Calculated properties

formula	space group	case	expt.	theory	remark	result
CsMnSe2	C2/c	-	-	r2SCAN+rVV10 shifted to the HSE06 gap	-	calculated absorption edge offset above E_g 0.05 eV; energy at which direct absorption first reaches 10 per micrometre 1.60 eV; α_dir(589 nm) 3.7 per μm; theoretical maximum power conversion efficiency of a 0.5 μm thick solar cell from direct absorption 31.1 %
rutile lead(IV) oxide	-	-	highest zone-centre phonon 653 cm⁻¹ (Raman)	PET-OMat-S (machine-learned potential)	without LO-TO splitting	highest phonon wavenumber at q = 0 (without LO–TO splitting) 571 cm^-1
MgY3Zn4	R-3m, #166	neutral Y-on-Mg antisite defect, 32-site supercell, all Δμ = 0 relative to the elemental phases	-	HSE06	doubtful: it includes the strain energy of another functional's geometry	energy of formation -0.1 eV
Y2CoCrO6	R-3, #148	with the lattice vectors of La2CoCrO6	-	PBEsol	-	B_0 112 GPa
CaIn2Se4	Cccm, #66	-	-	Boltzmann equation in r2SCAN+rVV10	-	off-diagonal fraction κ_OD/κ_L at 300 K (BTE, r2SCAN) 11.74 %; ratio of maximum to minimum directional lattice thermal conductivity at 300 K from the Boltzmann transport equation with the r2SCAN functional 2.20; smallest principal value of the lattice thermal conductivity tensor at 300 K from the Boltzmann transport equation with r²SCAN 0.89 W m⁻¹ K⁻¹; mean relative phonon linewidth at 300 K (BTE, r2SCAN) 3.31 %; isotropic average of the lattice thermal conductivity tensor at 300 K (Boltzmann transport, r2SCAN meta-GGA) 1.25 W m⁻¹ K⁻¹; orientationally averaged lattice contribution to the thermal conductivity for a crystallite size of 20 nm at 300 K (vdW-corrected r2SCAN) 0.730 W m⁻¹ K⁻¹
CaSnSiO5	C2/c	-	-	r²SCAN	-	calculated band gap E_g 4.2 eV
Ba2SrTeO6	R-3, #148	Li substitutional on Sr, growth conditions giving the lowest defect formation energy	-	r2SCAN with HSE06 band edges	-	E_f(q = +1, E_F = E_VBM) 1.09 eV; E_f(q = 0, E_F = E_VBM) 1.18 eV; E_f(q = -1, E_F = E_VBM) 2.23 eV
Nb6FePt	Pm-3, #200	-	-	r²SCAN	-	density of states at the Fermi energy 0.70 per eV per atom
Fm-3m ZrN(100)/R-3m GeSb2Te4(0001)	-	-	-	r2SCAN+rVV10	-	minimum atom–atom distance between film and substrate 3.01 angstrom
Ba2SrO3	Fddd, #70	Cl substitutional on O (site 1 of 2), 1 of 12 replaced	-	LDA	-	calculated largest spacing between adjacent energy levels near the Fermi level 2.108 eV; calculated energy gap between occupied and unoccupied states 0.000 eV
C15 NbCo2	Fd-3m	-	volume 12.95 Å³/atom (diffraction)	r²SCAN	-	volume 13 Å³/atom
C5H15NO6P2	P-1, #2	-	-	r2SCAN+rVV10	-	elastic modulus c11 42.2 GPa; elastic modulus c12 3.0 GPa; elastic modulus c13 9.1 GPa; elastic modulus c22 38.1 GPa; elastic modulus c23 9.8 GPa; elastic modulus c33 23.6 GPa
protactinium dioxide	Fm-3m, #225	(110)-oriented surface, d_slab = 3.8 Å	-	PBEsol	-	work function Φ 2.3 eV
SBT	Cmc21, #36	-	-	r2SCAN+rVV10	-	EFG V_zz (Sr) -2.61 ×10²¹ V/m²; quadrupole asymmetry parameter for strontium 0.50; Sr quadrupolar coupling constant C_Q (absolute value) 19.2 MHz; highest NQR transition frequency for Sr 3.14 MHz; EFG V_zz (Bi) -44.5 ×10²¹ V/m²; quadrupole asymmetry parameter for bismuth 0.37
CaMgNbO4F	C2/c, #15	-	-	r²SCAN	-	ρ_calc 3.75 g/cc
TaGe	P213, #198	-	-	LDA	-	average vacancy-set energy 2.85 eV
orthorhombic Tl2201	Cmce, #64	-	-	r2SCAN+U	-	EFG V_zz (Cu) -4.60 ×10²¹ V/m²; quadrupole asymmetry parameter for copper 0.05; Cu quadrupolar coupling constant C_Q (absolute value) 24.5 MHz; highest NQR transition frequency for Cu 12.2 MHz
W15CoB16	C2, #5	(113)-oriented surface, NM calculation	-	r²SCAN	-	γ_surf 2.4 J m⁻²
La3Cu2Si3	Cmcm, #63	-	-	r²SCAN	-	elastic modulus c44 36.8 GPa; elastic modulus c55 46.8 GPa; elastic modulus c66 35.4 GPa
ThAsS	P4/nmm, #129	element: As	-	r2SCAN with spin-orbit coupling	-	main component V_zz of the arsenic EFG tensor -20.68 10²¹ V/m²; EFG asymmetry parameter η at As 0.00; ⁷⁵As quadrupole coupling constant 155.5 MHz; nuclear quadrupole resonance frequency of arsenic-75 77.8 MHz
Ti3NiIr2In2Al	Amm2, #38	-	-	r²SCAN	-	In 5s electron count per atom (filled states) 1.1; barycentre of the filled part of the In 5s band referenced to the Fermi energy -6.58 eV; In 5p electron count per atom (filled states) 2.5; barycentre of the filled part of the In 5p band referenced to the Fermi energy -3.44 eV; Al 3p electron count per atom (filled states) 2.4; barycentre of the filled part of the Al 3p band referenced to the Fermi energy -3.57 eV
Y6AgZn5	Cmmm	-	-	r²SCAN	-	elastic modulus c11 120 GPa; elastic modulus c12 29.3 GPa; elastic modulus c13 50.7 GPa; elastic modulus c22 121 GPa; elastic modulus c23 49.4 GPa; elastic modulus c33 98.5 GPa
C15H17BrO3S	P-1, #2	-	-	r2SCAN+rVV10	-	electron band mass 5.50 m0
Ba2AuHfTe5	Cmc21, #36	-	-	r2SCAN+rVV10	-	EFG V_zz (Hf) -9.66 ×10²¹ V/m²; Hf quadrupolar coupling constant C_Q (absolute value) 787 MHz; highest NQR transition frequency for Hf 168 MHz
Ti4TaMn	C2/m, #12	-	-	r²SCAN	-	formation energy from the elements 0.0 eV per atom
C3H7CoNO7	P212121, #19	-	-	r2SCAN+U+rVV10	-	E above hull 222 meV/atom; ρ_calc 2.01 g/cc
beta-Ga2O3	C2/m	N on O's site next to interstitial H	-	r²SCAN	-	(+3/+2) charge transition level above the VBM -0.04 eV; (+2/0) charge transition level above the VBM 0.25 eV
Cu2CdGeTe2S2	C2, #5	Er substitutional on Cd	-	r2SCAN with HSE06 band edges	further charges may be stable	ZPL (h⁺ capture at q = -1) 0.86 eV; lattice relaxation energy for hole capture by the -1 charge state 0.21 eV; mean energy of the phonons coupled to hole capture by a centre of charge -1 18 meV; lower-bound estimate of the Huang–Rhys parameter S for hole trapping in charge state -1 11.9; ΔE_b (classical, nonradiative hole capture, q = -1) 0.50 eV; emission peak energy for radiative hole capture in charge state -1 0.65 eV
Ag5F2	C2/m, #12	-	-	r²SCAN	-	Ag–F nearest-neighbor distance 2.24 angstrom; minimum Ag–Ag interatomic distance 2.78 angstrom
amorphous AlN	-	-	-	r2SCAN+rVV10	a learned potential made the glass; this method failed its lab check; its conductivities tend to be low	Allen–Feldman thermal conductivity κ_AF at T = 600 K 2.05 W m⁻¹ K⁻¹
CoNi5Ir2	Pbam, #55	-	-	r²SCAN	-	Drude plasma energy ħΩ_p 5.43 eV; root-mean-square Fermi velocity 3.63 ×10⁵ m/s; interconnect figure of merit ρλ 7.71 ×10⁻¹⁶ Ω m²; lowest Drude plasma frequency 5.28 eV; maximum Drude plasma frequency 5.63 eV; ρλ product along the best axis 6.95 ×10⁻¹⁶ Ω m²
HfSn2S5Se	Cm, #8	-4.5% axial strain along [001] at fixed cross-section	-	PET-MAD-S 1.6+D3(BJ) (machine-learned potential)	-	min. optical phonon freq. at Γ (imag. as negative) 44.77 cm^-1